First-principles data

- Heusler Pd$_2$LiGe: HSE06+D3 θ$_{Debye}$ 325 K [measured: Debye temperature 244 K (from the heat capacity's T³ term, on a polycrystal)]
- orthorhombic CrSmO$_3$ (No. 62): HSEsol θ$_{Debye}$ 565 K